First-principles data

Q: What does DFT-PBE give for ZrCoP (Pnma)?
A: The volume is 14.0 Å³/atom.

Task: estimate the PW91 result for CaPt5 (P6/mmm).
Answer: volume 18.5 Å³/atom

Q: What does DFT-PBE give for RuIr (P4/mmm)?
A: The volume is 14.1 Å³/atom.

Task: estimate the DFT-r2SCAN result for MnPd2As (Fm-3m).
Answer: volume 15.3 Å³/atom

Task: estimate the DFT-r2SCAN result for Re4RuAl2 (I4/mmm).
Answer: volume 14.2 Å³/atom

Task: estimate the r2SCAN+D3(BJ) result for RbN3 (P4/mmm) (biaxially strained by -1.5% in the (100) plane).
Answer: volume 18.7 Å³/atom

Q: What does DFT-r2SCAN give for tetragonal Pt2Si (at p = 2 GPa)?
A: The volume is 15.3 Å³/atom.
Experimentally, Pt2Si (I4/mmm) at ambient pressure has a volume of 15.49 Å³/atom (diffraction).

Q: What does r2SCAN+rVV10 give for K3Bi (P63/m)?
A: The volume is 52.1 Å³/atom.
Measurements on K3Bi (P63/mmc) find a volume of 45.17 Å³/atom (diffraction).